Simulation summary

Within r²SCAN+U, orthorhombic FeSm3O6 [Cmc21] is found to have a bulk modulus of 143 GPa.
Within r2SCAN, tetragonal Ir2KSi2 [I4/mmm] is found to have a bulk modulus of 60 GPa.
CaMg2Bi2 [P-3m1] was studied in PBEsol, where its bulk modulus equals 38 GPa. In experiments on it, the bulk modulus is 37 GPa (synchrotron XRD in a diamond anvil cell).
Within r2SCAN, monoclinic Gd2O6S [C2/c] is found to have a bulk modulus of 128 GPa.
Within rigid-ion Morse (force field), tetragonal SnZrSrBaO6 [P4mm] (1 + 1 superlattice) is found to have a bulk modulus of 167 GPa.
Within r2SCAN, Lu2Y2AgAu3 [P-4m2] is found to have a bulk modulus of 95 GPa.
Within PBEsol, tetragonal WVN [P4/nmm] is found to have a bulk modulus of 325 GPa.
NbZr2CN2 [P3m1] was studied in PBEsol, where its bulk modulus equals 278 GPa.
MgAl2O4 [Cmcm] was studied in r2SCAN, where its bulk modulus equals 218 GPa. In the lab, MgAl2O4 (Cmcm) shows a bulk modulus of 219 GPa (powder, synchrotron X-ray diffraction in a diamond anvil cell).
ScInYN3 [P3m1] was studied in PET-OMAD-S (machine-learned potential), where its bulk modulus equals 176 GPa.
tetragonal VFeSbO6 [P42nm] was studied in r²SCAN+U, where its bulk modulus equals 226 GPa.
NaYS2 [R-3m] was studied in PBEsol, where its bulk modulus equals 49 GPa.
tetragonal ordered Ta0.5Nb0.5Ru [P4/mmm] was studied in PBEsol, where its bulk modulus equals 254 GPa.
Within PBEsol, wurtzite GaN [P63mc] (-1.5% biaxial strain in the (0001) plane) is found to have a bulk modulus of 209 GPa. Experimentally, GaN (wurtzite, P63mc) has a bulk modulus of 187 GPa (high-pressure X-ray diffraction).
Within LDA, tetragonal Al3W2 [I4/mmm] is found to have a bulk modulus of 173 GPa.
Within r2SCAN, TaNi2Be [Fm-3m] is found to have a bulk modulus of 212 GPa.
Within PET-OMAD-S (machine-learned potential), zinc-blende ZnS [F-43m] is found to have a bulk modulus of 76 GPa. In the lab, it shows a bulk modulus of 77.1 GPa (sphalerite, 298 K, adiabatic).
Within r2SCAN, rhombohedral Zn4NaSb3 [R-3m] is found to have a bulk modulus of 36 GPa.
cubic Al2NiRu [Fm-3m] was studied in PBEsol, where its bulk modulus equals 196 GPa.
tetragonal GaIn2PSb2 [I-4m2] was studied in PET-OMAD-S (machine-learned potential), where its bulk modulus equals 50 GPa.
Within PBEsol, tetragonal ordered K2Te0.5Se0.5 [P4/mmm] is found to have a bulk modulus of 16 GPa.
Mg3Sb2 [C2/m] was studied in PBEsol, where its bulk modulus equals 45 GPa. Experimentally, Mg3Sb2 (P-3m1) has a bulk modulus of 36.4 GPa (resonant ultrasound spectroscopy).
hexagonal ReGdC2 [P63/mmc] was studied in r2SCAN, where its bulk modulus equals 248 GPa.
beta-PbF2 was studied in PBEsol, where its bulk modulus equals 77 GPa. Measurements on it find a bulk modulus of 63 GPa (at 296 K, from adiabatic elastic data).